Computed values

crystal  symmetry  system  method  volume per atom [Å3/atom]  experiment
tetragonal Nb3B2  P4/mbm  -  SevenNet-0 (machine-learned potential)  13  -
Mg2V2O7  P-1  -  PET-OMAD-S (machine-learned potential)  12  volume = 12.13 Å³/atom (diffraction)
CoPt8  I4/mmm  +0.75% biaxial strain in the (001) plane  DFT-PBEsol  15  -
orthorhombic VRu2  Immm  under biaxial strain of +1.6% in the (100) plane  OFR2  14  -